Simulation summary

1. Y3Pd4 (R-3, No. 148): r²SCAN ρ 7.98 g/cm³, formation energy ΔEcp relative to the most competing phases -7 meV per atom, cohesion energy 5.04 eV per atom, DOS(EF) 0.39 per eV per atom
2. LuCuOSe (P4/nmm): r²SCAN+rVV10 volume 16 Å^3/atom
3. LiMnVO4 (Cmcm, No. 63), gap: HSE06, wavelength: 589, thickness: 500: r²SCAN+U with independent particles and HSE06's gap, at 589 nm refractive index at 589 nm (for photon energies below the direct gap) 2.18, Δn at 589 nm (for hν < direct Eg) 0.095
4. AcGaO3 (R-3c): an optimally tuned hybrid (PBE-based) tuned fraction of short-range exact exchange 25.1 %, Wannier function spread (tuning orbital) 1.41 Å²
5. LaAc3Fe4O12 (Pm, No. 6): r²SCAN+U computed Eg^dir 2.76 eV
6. RbIF2 (R-3m, No. 166): r²SCAN+rVV10 volume 23 Å^3/atom
7. InSbSe2 (I4/mcm, No. 140): PET-OMAD-S (machine-learned potential) lowest optical-branch frequency at the BZ center (negative for an imaginary mode) -37.48 cm^-1
8. YScN2 (P3m1, No. 156): PBEsol lowest optical-branch frequency at the BZ center (negative for an imaginary mode) 225.1 cm^-1, orientationally averaged electronic relative permittivity εr,∞ 7.171, static refractive index n(0) averaged over directions 2.678
9. kotulskite (palladium monotelluride), -3.6% uniaxial strain along [0001]: PBE+SOC density of states within about 0.2 eV of the Fermi energy 0.517 states/eV per atom, avg. Fermi velocity vF 5.681 10⁵ m/s
10. LaBr4O2(ClO2) (P1, No. 1): r²SCAN, of the electrons alone birefringence magnitude 1.022, refractive index 2.183
11. Ti3Ta2N6 (I-4m2): PBEsol ρ 9.09 g/cm³, DOS(EF) 0.23 per eV per atom
12. NaMgP (P4/nmm): perturbation theory for the dielectric response (r²SCAN) clamped-ion dielectric constant ε∞ for polaron modeling 5.91
13. zincblende beryllium sulfide (F-43m, No. 216), +1.5% uniaxial strain along [111]: PBE lowest optical-branch frequency at the BZ center (negative for an imaginary mode) 540.0 cm^-1
14. MgInAlO4 (R3m), neutral Al-on-In antisite, 28-atom cell: PBEsol average displacement of first-nearest-neighbor atoms away from the defect site -0.175 angstrom, max. displacement of host atoms 0.185 angstrom
15. cubic barium fluoride (Fm-3m, No. 225), at 5 GPa: PBEsol (remark: without LO-TO splitting) ω_max(Γ) 274 cm^-1 [measured: BaF2 (fluorite, Fm-3m) at ambient pressure: highest zone-centre phonon 240.9 cm⁻¹ (single crystal, 300 K, Raman spectroscopy)]
16. CsAgTe (P63/mmc): PBE net spin moment 0.0 Bohr magnetons per atom
17. RbF3 (R-3m, No. 166): r²SCAN formation energy per atom -1.5 eV per atom
18. LiBa4W2N7 (P2/c, No. 13): HSE06 computed Eg^dir 3.08 eV
19. ScNi2Si5 (Cmmm, No. 65): PBE volume 15 Å^3/atom
20. TlB2F7 (R-3m, No. 166): DD-r²SCANH with spin-orbit coupling computed band gap Eg 10.1 eV
21. Na2TiAs2 (Ibam): r²SCAN+rVV10 (remark: without LO-TO splitting) ω_max(Γ) 398 cm^-1
22. ThBi2 (P4/nmm): r²SCAN intrinsic resistivity at 300 K 20 micro-ohm cm
23. NaLi2TaS4 (I-42m, No. 121): r²SCAN volume 23 Å^3/atom
24. Ca3Ir(CN)3 (P6_3/m, No. 176): r²SCAN ρ 4.03 g/cm³, cohesion energy 5.81 eV per atom
25. Rb2SiF6 (P-3m1): HSE06 formation energy per atom -3.3 eV per atom [measured: Rb2SiF6 (Fm-3m): formation enthalpy -2838 kJ/mol (single crystal, 298 K)]
26. delafossite CuAlO2 (R-3m): PBEsol ΘD (elastic) 621.1 K, elastic stiffness c11 301.6 GPa, elastic stiffness c12 77.30 GPa, elastic stiffness c13 96.45 GPa, elastic stiffness c33 583.0 GPa, elastic stiffness c44 39.36 GPa
27. Bi2InGaO6 (Cm, No. 8): vdW-DF3-opt2 formation energy per atom -1.6 eV per atom
28. Ag3Au (Fm-3m, No. 225): PBE density of states within about 0.2 eV of the Fermi energy 0.280 states/eV per atom, avg. Fermi velocity vF 12.40 10⁵ m/s
29. zincblende beryllium selenide (F-43m, No. 216), at 8 GPa: GW (G₀W₀@PBE) computed minimum vertical band gap 6.275 eV [measured: BeSe (zincblende, F-43m) at ambient pressure: smallest direct gap 5.5 eV (direct gap at zone centre)]
30. OsSi2P4 (Cmc21): HSE06 computed Eg^dir 1.77 eV
31. tetradymite-type Sb2Te2S: HSE06 computed band gap Eg 0.6 eV
32. 2H-vanadium disulfide (P6_3/mmc, No. 194), 2D sheet, 2 layers: PBE+D3(BJ) cleaving energy 0.6 J/m^2